Calculated properties

Calculations on ScVO$_3$ in R3c, #161 with DFT (PBEsol) yield a volume of 10.6 Å^3/atom.
Calculations on LaSn$_2$BiO$_6$ in R-3, #148 with r2SCAN meta-GGA yield a volume of 16.7 Å^3/atom.
With HSE06+D3, we obtain for Ag2ZnSiS4 in I-4 a volume of 20.1 Å^3/atom.
With r2SCAN meta-GGA, we obtain for Sn in P6$_3$/mmc, #194 a volume of 35.3 Å^3/atom. Experimentally, Sn (I41/amd) has a volume of 27.06 Å³/atom (298 K, diffraction).
With HSE06 hybrid DFT, we obtain for Mg$_2$CdO$_3$ in P-3m1, #164 a volume of 10.6 Å^3/atom.
With r2SCAN meta-GGA, we obtain for Re$_3$H in P-3m1, #164 a volume of 11.5 Å^3/atom.
With r2SCAN meta-GGA, we obtain for Ag$_2$Al in Cmmm, #65 ([010] axis strained uniaxially by +1%) a volume of 16.5 Å^3/atom.
With r2SCAN meta-GGA, we obtain for Zr$_3$Ti$_2$Bi$_3$ in P6$_3$/mcm, #193 a volume of 22.1 Å^3/atom.
Calculations on Li3PaPu2Te6 in C2/m with r²SCAN+rVV10 yield a volume of 29.8 Å^3/atom.
Calculations on Ti4Ta4CrMo in P-1 with HSE12 yield a volume of 16.7 Å^3/atom.
Calculations on BaMg2Au in Cmcm with vdW-DF3-opt2 yield a volume of 27.7 Å^3/atom.
With r²SCAN+D3(BJ)-ATM, we obtain for MgAgPdAu in Pmmm, #47 a volume of 16.2 Å^3/atom.
Calculations on LuNi in Pnma, #62 with r2SCAN meta-GGA yield a volume of 18.5 Å^3/atom.
With r2SCAN meta-GGA, we obtain for Tm2AlSi2 in Immm a volume of 19.4 Å^3/atom. As measured, it has a volume of 19.32 Å³/atom (diffraction).
Calculations on MgZn$_5$O$_6$ in P3m1, #156 with r2SCAN meta-GGA yield a volume of 11.8 Å^3/atom.
Calculations on K$_3$LiTh$_2$O$_6$ in C2/m, #12 with r2SCAN meta-GGA yield a volume of 17.4 Å^3/atom.